Simulation summary

K2S4Si (C2, monoclinic) / DFT (r2SCAN) / formation energy: -1.1 eV/atom
spinel magnesium chromite / DFT (r2SCAN) / formation energy: -2.7 eV/atom [observed: formation enthalpy -1784 kJ/mol (298.15 K, assessed experimental thermochemistry)]